DFT results

Within r²SCAN+rVV10, from the optical spectrum, Ba2BiO (space group Fd-3m, no. 227) is found to have a free-carrier plasma frequency ωp of 1.86 eV.
Within DFT-r2SCAN, CaYZnIn (space group F-43m, no. 216) is found to have an optical absorption per unit volume of a small spherical particle in water between 400 and 700 nm of 14 μm²/μm³ and an optical absorption per unit volume of a small spherical particle in water between 700 and 1350 nm of 8.8 μm²/μm³.
Within DFT-r2SCAN, Zr5Sn3 (space group P6_3/mcm, no. 193) is found to have a phonon free energy at 50 K of 27 meV per atom, a phonon free energy at 100 K of 23 meV per atom, a phonon free energy at 200 K of 3 meV per atom, a phonon free energy at 298 K of -29 meV per atom, a phonon free energy at 600 K of -169 meV per atom and a phonon free energy at 1000 K of -415 meV per atom.
Within r²SCAN+rVV10 with HSE06 band edges, LaOF(100) on top of MoSe2(0001), coincidence cell 2 is found to have a valence band step from the substrate to the film of -0.837 eV and a conduction band step from the substrate to the film of 4.16 eV.
Within DFT-r2SCAN, Mg2Pt3Al (space group Cmmm, no. 65) is found to have a plasma frequency ωp of 6.55 eV, a root mean square (RMS) electron velocity on the Fermi surface of 11.2 ×10⁵ m/s, a resistivity–mean free path product (ρλ) of 13.6 ×10⁻¹⁶ Ω m², an ωp,min of 5.67 eV, an ωp,max of 7.87 eV and a product of bulk resistivity and mean free path (ρ0λ) along the optimal axis of 9.25 ×10⁻¹⁶ Ω m².
Within DFT-r2SCAN, Li2CoN (space group P-3m1, no. 164) is found to have a computed band gap of 0.11 eV.
LiCu4Se4 (space group P-3m1) (no spin) was studied in DFT-r2SCAN, where its V/N equals 18.4 Å³ per atom.
Ta3W3Mo2 (space group Immm, no. 71) was studied in DFT-r2SCAN, where its average QTAIM charge of Ta equals 0.69 e, its average QTAIM charge of W equals -0.62 e and its average QTAIM charge of Mo equals -0.11 e.
La2AuGa3 (space group Pmm2) was studied in DFT-r2SCAN, where its CIELAB lightness L* equals 72, its a* coordinate in CIELAB color space equals 0.00, its b* value equals 1 and its CIELAB chroma equals 1.
Hf at the Sr position (Hf_Sr) in Sr4YSe5 (space group I4/m, no. 87) (1 out of 16) was studied in N12, where its N(E) within ~0.4 eV of EF equals 0.249 states/eV per atom.
Within DFT-r2SCAN, Lu3PtAl3Si2 (space group P-62m, no. 189) is found to have a real part ε1 of the complex permittivity for 633 nm light of 13 and an imaginary part of the relative permittivity at 633 nm of 23.
Within DFT-HSE06, the (110) surface of LaPtAs (space group I41md) (8.9 Å film) (remark: doubtful: it includes the strain energy of another functional's geometry) is found to have a surface energy of 0.99 J/m².
roquesite (CuInS2) ((100) plane strained biaxially by -3%) was studied in PET-MAD-S 1.6 (machine-learned potential), where its V/N equals 20.8 Å³ per atom. In the lab, unstrained CuInS2 (I-42d) shows a volume of 21.20 Å³/atom (diffraction).
Within DFT-r2SCAN, Pd4Cu4Ag (space group P-1) is found to have a Pd 4d projected DOS at the Fermi level (states/eV per Pd atom) of 0.33, a Cu 3d projected DOS at the Fermi level (states/eV per Cu atom) of 0.11 and an Ag 4d projected DOS at the Fermi level (states/eV per Ag atom) of 0.053.
Cr3FeRh4 (space group I4/mmm, no. 139) was studied in DFT-r2SCAN, where its principal component of the electric field gradient at the iron site equals -1.13 ×10²¹ V/m², its EFG asymmetry parameter η at the Fe site equals 0.00, its principal component of the electric field gradient at the rhodium site equals 2.51 ×10²¹ V/m² and its EFG asymmetry parameter η at the Rh site equals 0.44.
FrAgPS3 (space group C2/m, no. 12) was studied in DFT-HSE06, where its computed minimum direct energy gap equals 3.08 eV, its computed SOC-corrected band gap equals 3.08 eV and its computed lowest direct energy gap with spin–orbit effects equals 3.08 eV.